Computed values

According to r2SCAN, cubic RbMgVO4 (space group F-43m) has a calculated direct gap E_g^dir of 4.27 eV.
According to PBEsol, Ir3Al4 (space group R-3m) has a volume of 14.7 Å3/atom.
According to HSE06, cubic CaMnF6 (space group Fm-3m) has a largest magnitude of the magnetisation integrated over one Mn-centred atomic sphere of 2.51 μ_B.
According to HSE06 with spin–orbit coupling, electrons in ThSe3 (space group P21/m) has a thermopower S with 1e+18 carriers/cm³ at 900 K of -689 μV/K, a thermopower S with 1e+19 carriers/cm³ at 900 K of -491 μV/K, a thermopower S with 1e+20 carriers/cm³ at 900 K of -295 μV/K and a thermopower S with 1e+21 carriers/cm³ at 900 K of -123 μV/K.
According to HSE06, the (001) surface of monoclinic Ba4Mg(CN2)4F2 (space group P2_1/c) (terminated by N (out of BaN2) over C, BaN and MgF2, from the bulk band edges) has a surface electron affinity of 0.58 eV.
At the r²SCAN+rVV10 level, a sheet of MoVPt2Se8 (space group P2) (2 layers) shows an energy of cleavage of 0.41 J/m².
At the r²SCAN+rVV10 level, triclinic C8H14N2O2 (space group P-1) shows an average net Bader charge per C atom of 0.36 e, an average net Bader charge per H atom of 0.05 e, an average net Bader charge per O atom of -0.91 e and an average net Bader charge per N atom of -0.89 e.
According to HSE06, W(i) diffusion in tetragonal SnO (space group P4/nmm) (3+ charge state, unpaired electrons: 1) (remark: r2SCAN's barrier changed by +0.41 eV from the smaller supercell to the larger, so it may not be converged in the cell's size) has an E_m in the (0 0 1) plane of 2.22 eV.
According to r²SCAN+rVV10, Fr2NpS3 (space group C2/c) has a formation energy per atom of -1.61 eV per atom.
According to r2SCAN, monoclinic NaFeVTe3 (space group P2_1/m) has a N(E_F) with SOC of 0.32 per eV per atom.
At the HSE06 level, neutral O at an interstitial site in monoclinic Cs2CaSe2 (space group C2/c) (periodic cell with 30 atoms) shows a calculated maximum gap around the Fermi energy of 3.201 eV and a calculated energy gap between occupied and unoccupied states of 3.201 eV.
At the r2SCAN level, trigonal LaMgPd2Si2 (space group P-3m1) shows a density of electronic states at ε_F of 0.48 per eV per atom.
At the HSE06 level, P4N3Cl11 (space group R3) shows a calculated direct gap E_g^dir of 4.28 eV and a calculated band gap including spin-orbit coupling of 4.25 eV.
According to r2SCAN, trigonal Ca4Pd2Au3 (space group P-3m1) has a plasma energy of 3.80 eV, an RMS Fermi velocity of 5.82 ×10⁵ m/s, an electrical resistivity times electron MFP of 20.8 ×10⁻¹⁶ Ω m², a minimum plasma energy ħω_p of 3.67 eV, a ħω_p (max) of 3.87 eV and a best-axis ρλ of 19.9 ×10⁻¹⁶ Ω m².
At the HSE06 with spin–orbit coupling level, the ZnxMg1−xTe (x = 0.875)/AlAs1−xSbx (x = 0.6875) heterojunction on GaSb(110) shows a valence-band offset (Zn0.875Mg0.125Te minus AlAs0.3125Sb0.6875) of -0.426 eV, a calculated E_g(Zn0.875Mg0.125Te) of 2.022 eV and a calculated E_g(AlAs0.3125Sb0.6875) of 1.460 eV.
At the r2SCAN level, CaV2Ga4 (space group I4/mmm) shows a ρλ along the worst axis of 76.7 ×10⁻¹⁶ Ω m².
According to LDA, rhombohedral Sb3GaS3Se3 (space group R3) has a lowest zone-center optical phonon frequency (negative if imaginary) of 35.12 1/cm.
At the r2SCAN level, the (100) surface of monoclinic BaSc2Si3O10 (space group P2_1/m) (terminated by 2 O over O) shows an energy of filled surface states above the top of the valence band of 0.60 eV, an energy of the lowest unoccupied surface state below the CBM of 0.54 eV and an azimuthally averaged tensile surface stress of 1.7 N/m.
At the r2SCAN level, CoNiAs (space group P4/nmm) shows a density of electronic states at ε_F of 0.27 per eV per atom.
At the r²SCAN+rVV10 level, rock-salt TiC (space group Fm-3m) shows a formation energy per atom of -1.01 eV per atom. In experiments on TiC (Fm-3m), the formation enthalpy is -184 kJ/mol.
At the r²SCAN+rVV10 level, amorphous silicon-tellurium-sulfur (29 at.% Si, 39 at.% Te and 32 at.% S) (remark: a learned potential made the glass; this method failed its lab check; its conductivities tend to be low) shows an Allen-Feldman thermal conductivity at room temperature of 0.121 W m⁻¹ K⁻¹ and a coefficient of thermal diffusivity at room temperature of 0.109 mm²/s.
At the HSE06 level, S on O's site next to interstitial Li in monoclinic HfO2 (space group P21/c) (remark: some electrons of S_O–Li_i(-1) may be the host's own; a level of S_O–Li_i may be missing; shallow levels aren't counted) shows a lowest stable charge state of -1 e.
According to r2SCAN, the (111) surface of B20 RuSi (terminated by Ru over 3 Si, from the bulk band edges) has a VBM depth below vacuum of 4.76 eV.
At the r2SCAN level, monoclinic Ca2PtAg (space group P2_1/m) shows a ρλ along the worst axis of 31.0 ×10⁻¹⁶ Ω m².